First-principles data

BaInSn (P63/mmc) / DFT-r2SCAN / heat of formation -0.70 eV per atom
HfRe (Pm-3m) / DFT-HSE06 (remark: doubtful: it includes the strain energy of another functional's geometry) / heat of formation -0.31 eV per atom
La3Rh2CdGa2 (Amm2) / DFT-PBEsol / heat of formation -0.61 eV per atom
Sc2BiTe (Pbcm) / r2SCAN+rVV10 / heat of formation -1.13 eV per atom
AgRuS3 (P21), no spin / r2SCAN+rVV10 / heat of formation -0.44 eV per atom
SmCoSi3 (I4mm) / DFT-r2SCAN / heat of formation -0.63 eV per atom
TiS2 (R-3m) / optB86b-vdW / heat of formation -1.37 eV per atom [experiment: TiS2 (P-3m1): formation enthalpy -426.9 kJ/mol (powder, combustion calorimetry)]
V2Ru (P-3m1) / r2SCAN-L / heat of formation -0.33 eV per atom
ScCuHf2N4 (Cmcm) / PET-OMat-S (machine-learned potential) / heat of formation -1.32 eV per atom
KBiCdCl6 (P-31c) / r2SCAN+rVV10 / heat of formation -1.54 eV per atom
YAuZn4 (Cmcm) / DFT-r2SCAN / heat of formation -0.36 eV per atom
NaCuAl2Se4 (I-42m) / DFT-r2SCAN / heat of formation -0.91 eV per atom
Y4Mg (I4/mmm) / DFT-r2SCAN / heat of formation -0.02 eV per atom
Cs2PdCuCl6 (I4/mmm) / SevenNet-l3i5 (machine-learned potential) / heat of formation -1.18 eV per atom
KMnSnCl5 (C2/c) / r2SCAN+U+rVV10 / heat of formation -1.55 eV per atom
PrGdV2O8 (I-4m2) / DFT-r2SCAN / heat of formation -3.24 eV per atom